When MgSO4 (Pnma) is calculated with r2SCAN, the mean atomic volume is 11.4 Å³/atom. Experiment gives it a volume of 11.35 Å³/atom (diffraction).
We ran rVV10 on damiaoite (PtIn₂) (+2.25% uniaxial strain along [110]) and found that its mean atomic volume is 23.5 Å³/atom. Experimentally, unstrained PtIn2 (Fm-3m) has a volume of 21.37 Å³/atom (diffraction).